First-principles data

According to r²SCAN, Yb₃Pd₂Ga₉ (Immm, #71) has a K_0 of 88 GPa.
At the r²SCAN level, ScZrFeNi (F4̄3m, #216) shows a Sc-3d N(E_F) per eV per Sc atom of 0.28, a Zr-4d N(E_F) per eV per Zr atom of 0.59, a Fe-3d N(E_F) per eV per Fe atom of 0.33 and a Ni-3d N(E_F) per eV per Ni atom of 0.23.
According to MS-B86bl, SrCu₇O₁₂ (Im3̄, #204) has a N(E) within ~0.4 eV of E_F of 0.410 states/eV per atom.
According to r²SCAN, L12 Pt₃Sn has a main component V_zz of the EFG tensor at Sn of 0.00 ×10²¹ V/m².
At the TASK level, NaInTe₂ (C2, #5) (remark: doubtful) shows an electron band mass of 0.20 m_0.
According to r²SCAN+rVV10, InGaAsP (Cc, #9) has a G of 40 GPa and a Young's modulus E of 102 GPa.
According to r²SCAN, Ca₂Ni₄GeSi₃ (P4̄m2, #115) has an unscreened plasma frequency of 5.02 eV, a v_F,rms of 5.57 ×10⁵ m/s, a ρ·λ of 11.2 ×10⁻¹⁶ Ω m², a plasma frequency along the direction where it is lowest of 3.68 eV, a maximum Drude plasma frequency of 5.56 eV and a ρ_0λ along the best axis of 8.66 ×10⁻¹⁶ Ω m².
According to r²SCAN, a PuIr₂Si₂(001) slab (P4/nmm, #129) (Pu-terminated, with Ir beneath and, on the other side, Si-terminated, with 2 Ir beneath) has a mean specific surface energy of 1.70 J/m2 and an isotropic part of the mean tensile surface stress of 1.2 N/m.
At the r²SCAN+rVV10 level, AlSiS (R-3m) shows a conduction-band density-of-states effective mass of 1.8 m_0, an effective density of states for electrons at T = 300 K of 6e+19 cm⁻³, an energy separation to the next conduction band of 0.32 eV, a m_h of 0.46 m_0, a m_dh* of 1.8 m_0 and an effective valence band density of states (300 K) of 5.9e+19 cm⁻³.
At the GGA-PBEsol level, cubic BaF₂ (biaxial ε_∥ = -1%, (001) plane) shows a mean atomic volume of 19.0 Å³ per atom. Experimentally, unstrained BaF2 (Fm-3m) has a volume of 19.86 Å³/atom (diffraction).
According to HSE, a Li₄TaNb₃O₁₂(112̄0) slab (R3, #146) (terminated by a half-occupied layer of O, with a half-occupied layer of O and 2 O beneath, from the bulk band edges) has a conduction band minimum below the vacuum level of 4.19 eV.
At the r²SCAN and r²SCAN+rVV10 level, Al₇Te₁₀ (R32, #155) shows a largest linear electro-optic coefficient of 0.86 pm/V, a maximum n³r of 15.6 pm/V and a maximum electro-optic figure of merit n³r/ε (ε along the field) of 1.77 pm/V.